First-principles data

When spinel Sn$_3$N$_4$ (Fd-3m, no. 227) is calculated with PBE+D3, the polycrystalline shear modulus G is 96.4 GPa, the aggregate Young's modulus is 243 GPa, the isotropic Poisson's ratio is 0.262, the C$_{11}$ is 254 GPa, the C$_{12}$ is 128 GPa and the C$_{13}$ is 128 GPa. When it is measured, the shear modulus is 64 GPa (γ, spinel, nanoindentation).
When ilmenite FeTiO3 (R-3) is calculated with HSE06, the polycrystalline shear modulus G is 67.1 GPa, the aggregate Young's modulus is 180 GPa, the isotropic Poisson's ratio is 0.339, the C$_{11}$ is 322 GPa, the C$_{12}$ is 169 GPa and the C$_{13}$ is 117 GPa.
When wurtzite CdS (P6$_3$mc, no. 186) is calculated with vdW-DF3-opt2, the polycrystalline shear modulus G is 15.7 GPa, the aggregate Young's modulus is 43.3 GPa, the isotropic Poisson's ratio is 0.376, the C$_{11}$ is 80.1 GPa, the C$_{12}$ is 50.3 GPa and the C$_{13}$ is 43.0 GPa. As measured, it has a shear modulus of 15 GPa (hexagonal, polycrystal, 293 K), a Young's modulus of 41 GPa (polycrystal, 298 K), a Poisson's ratio of 0.38, a C11 of 84.31 GPa (wurtzite, single crystal, 300 K, adiabatic), a C12 of 54 GPa and a C13 of 51 GPa.
We ran revPBE on AlB2-type ZrB$_2$ (P6/mmm, no. 191) and found that its polycrystalline shear modulus G is 225 GPa, its aggregate Young's modulus is 511 GPa, its isotropic Poisson's ratio is 0.134, its C$_{11}$ is 549 GPa, its C$_{12}$ is 55.3 GPa and its C$_{13}$ is 117 GPa. In the lab, it shows a shear modulus of 220 GPa (ceramic, >95% dense), a Young's modulus of 503 GPa (hexagonal), a Poisson's ratio of 0.144 (AlB2 type), a C11 of 567.8 GPa (single crystal, 300 K), a C12 of 56.9 GPa (single crystal, 300 K) and a C13 of 120.5 GPa (single crystal, 300 K).
We ran PBE+U on skutterudite CoAs$_3$ and found that its polycrystalline shear modulus G is 83.3 GPa, its aggregate Young's modulus is 200 GPa, its isotropic Poisson's ratio is 0.200, its C$_{11}$ is 238 GPa, its C$_{12}$ is 47.9 GPa and its C$_{13}$ is 47.9 GPa.
When skutterudite RhSb$_3$ is calculated with LDA, the polycrystalline shear modulus G is 59.2 GPa, the aggregate Young's modulus is 150 GPa, the isotropic Poisson's ratio is 0.265, the C$_{11}$ is 205 GPa, the C$_{12}$ is 57.3 GPa and the C$_{13}$ is 57.3 GPa.
We ran HSEsol on NH$_4$Cl phase III and found that its polycrystalline shear modulus G is 14.8 GPa, its aggregate Young's modulus is 37.6 GPa, its isotropic Poisson's ratio is 0.272, its C$_{11}$ is 48.9 GPa, its C$_{12}$ is 16.8 GPa and its C$_{13}$ is 16.8 GPa.
When CoCO3 (R-3c) is calculated with r2SCAN+D3 (remark: D3 may have made this false), the polycrystalline shear modulus G is 62.2 GPa, the aggregate Young's modulus is 163 GPa, the isotropic Poisson's ratio is 0.306, the C$_{11}$ is 273 GPa, the C$_{12}$ is 122 GPa and the C$_{13}$ is 88.8 GPa.
We ran optB86b-vdW on Eu (Im-3m) and found that its polycrystalline shear modulus G is 9.63 GPa, its aggregate Young's modulus is 24.2 GPa, its isotropic Poisson's ratio is 0.258, its C$_{11}$ is 20.8 GPa, its C$_{12}$ is 14.6 GPa and its C$_{13}$ is 14.6 GPa. In the lab, Eu (bcc, Im-3m) shows a shear modulus of 7.9 GPa (300 K), a Young's modulus of 18.2 GPa and a Poisson's ratio of 0.167.